DFT results

ScP (P63/mmc) | DFT-PBEsol | volume: 18.4 Å³/atom [expt.: ScP (Fm-3m): volume 18.74 Å³/atom (diffraction)]
Ca4Sn5Ge2 (No. 10) | DFT-r2SCAN | volume: 27.2 Å³/atom